DFT results

We ran PBEsol+DMFT on MoV<sub>2</sub>TiSi<sub>2</sub> in Pm and found that its γ is 12.288 mJ/(mol K²). When SnGa<sub>3</sub>Cu<sub>4</sub>Sr<sub>2</sub> in P-4m2 is calculated with DFT (r2SCAN), the energy above the ground-state hull is 80 meV/atom, the cohesive energy (E<sub>coh</sub>) is 3.41 eV per atom, the DOS at the Fermi level is 0.42 per eV per atom, the unrenormalized Sommerfeld coefficient γ<sub>0</sub> is 9.9 mJ/(mol K²), the density is 6.44 g/cm3 and the formation energy per atom including spin-orbit coupling is -0.315 eV per atom. We ran DFT (r2SCAN) on VCrGe in Pnma and found that its energy above the ground-state hull is 60 meV/atom, its cohesive energy (E<sub>coh</sub>) is 4.18 eV per atom, its DOS at the Fermi level is 0.38 per eV per atom, its unrenormalized Sommerfeld coefficient γ<sub>0</sub> is 2.70 mJ/(mol K²) and its density is 6.85 g/cm3. We ran DFT (r2SCAN) on Y3RuAl3 in C2/m and found that its energy above the ground-state hull is 71 meV/atom, its cohesive energy (E<sub>coh</sub>) is 4.71 eV per atom, its DOS at the Fermi level is 0.63 per eV per atom, its unrenormalized Sommerfeld coefficient γ<sub>0</sub> is 10.43 mJ/(mol K²) and its density is 4.68 g/cm3. We ran DFT (r2SCAN) on Ga<sub>8</sub>Cu<sub>3</sub>Y<sub>3</sub> in Immm and found that its energy above the ground-state hull is 35 meV/atom, its cohesive energy (E<sub>coh</sub>) is 3.87 eV per atom, its DOS at the Fermi level is 0.29 per eV per atom, its unrenormalized Sommerfeld coefficient γ<sub>0</sub> is 9.5 mJ/(mol K²) and its density is 6.95 g/cm3. When Au<sub>2</sub>CuBa<sub>2</sub> in C2/m is calculated with DFT (r2SCAN), the energy above the ground-state hull is 46 meV/atom, the cohesive energy (E<sub>coh</sub>) is 3.55 eV per atom, the DOS at the Fermi level is 0.54 per eV per atom, the unrenormalized Sommerfeld coefficient γ<sub>0</sub> is 6.40 mJ/(mol K²), the density is 8.23 g/cm3 and the formation energy per atom including spin-orbit coupling is -0.583 eV per atom. When Mg<sub>4</sub>La<sub>3</sub> in I4/mmm is calculated with DFT (r2SCAN), the energy above the ground-state hull is 82 meV/atom, the cohesive energy (E<sub>coh</sub>) is 2.72 eV per atom, the DOS at the Fermi level is 0.94 per eV per atom, the unrenormalized Sommerfeld coefficient γ<sub>0</sub> is 15.54 mJ/(mol K²) and the density is 4.15 g/cm3. We ran PBEsol+DMFT on GdNi2 in Fd-3m and found that its γ is 2.904 mJ/(mol K²). We ran DFT (r2SCAN) on La8Ru2C in C2/m and found that its energy above the ground-state hull is 87 meV/atom, its cohesive energy (E<sub>coh</sub>) is 4.87 eV per atom, its DOS at the Fermi level is 0.93 per eV per atom, its unrenormalized Sommerfeld coefficient γ<sub>0</sub> is 24.2 mJ/(mol K²) and its density is 6.49 g/cm3. We ran DFT (r2SCAN) on BaCl<sub>2</sub>O<sub>6</sub> in Fdd2 and found that its constant-volume heat capacity (Cv, 50 K) is 61.2 J/(mol K), its constant-volume heat capacity (Cv, 100 K) is 101.7 J/(mol K), its constant-volume heat capacity (Cv, 200 K) is 136.8 J/(mol K), its constant-volume heat capacity (Cv, 298 K) is 162.0 J/(mol K), its constant-volume heat capacity (Cv, 600 K) is 199.8 J/(mol K) and its constant-volume heat capacity (Cv, 1000 K) is 214.2 J/(mol K). We ran DFT-PBEsol on InAgLaMg in F-43m and found that its min. optical phonon freq. at Γ (imag. as negative) is 76.90 cm⁻¹, its mean coefficient of linear thermal expansion at room temperature is 16.38 ppm/°C, its overall Grueneisen parameter (T = 300 K) is 1.751, its C<sub>p</sub> at room temperature is 100.64 J/(mol K) and its S_298.15 is 178.68 J/(mol K). Measurements on GdVO4 (I41/amd) find a volume of 13.63 Å³/atom (diffraction) and a bulk modulus of 114.6 GPa (powder, ultrasonic measurements). Measurements on GdVO4 (zircon type, I41/amd) find a heat capacity of 136.27 J/(mol K) (single crystal, 330 K, Nd-doped). Measurements on GdVO4 (zircon, I41/amd) find a density of 5.48 g/cm³ (single crystal). When GdVO4 in I41/a is calculated with DFT (r2SCAN), the equilibrium volume at room temperature is 12.30 Å³/atom, the crystal density (300 K) is 6.12 g/cm3, the static-lattice bulk modulus is 151 GPa, the bulk modulus B at 0 K is 148 GPa, the bulk modulus B at room temperature is 145 GPa and the isobaric heat capacity at room temperature is 112.8 J/(mol K). When Ni<sub>5</sub>CoFe<sub>2</sub> in Pbam is calculated with DFT (r2SCAN), the energy above the ground-state hull is 10 meV/atom, the cohesive energy (E<sub>coh</sub>) is 4.78 eV per atom, the DOS at the Fermi level is 0.39 per eV per atom, the unrenormalized Sommerfeld coefficient γ<sub>0</sub> is 7.36 mJ/(mol K²) and the density is 8.87 g/cm3. When Zn<sub>6</sub>Nb<sub>2</sub>Sc in P6/mmm is calculated with DFT (r2SCAN), the energy above the ground-state hull is 108 meV/atom, the cohesive energy (E<sub>coh</sub>) is 3.04 eV per atom, the DOS at the Fermi level is 0.53 per eV per atom, the unrenormalized Sommerfeld coefficient γ<sub>0</sub> is 11.25 mJ/(mol K²) and the density is 7.32 g/cm3. We ran PBEsol+DMFT on SnRuLu in P4/nmm and found that its γ is 4.815 mJ/(mol K²). We ran DFT (r2SCAN) on Pt<sub>3</sub>Rh<sub>3</sub>V<sub>2</sub> in Pmmm and found that its energy above the ground-state hull is 0.0 meV/atom, its cohesive energy (E<sub>coh</sub>) is 5.82 eV per atom, its DOS at the Fermi level is 0.96 per eV per atom, its unrenormalized Sommerfeld coefficient γ<sub>0</sub> is 18.16 mJ/(mol K²), its density is 14.66 g/cm3 and its formation energy per atom including spin-orbit coupling is -0.483 eV per atom.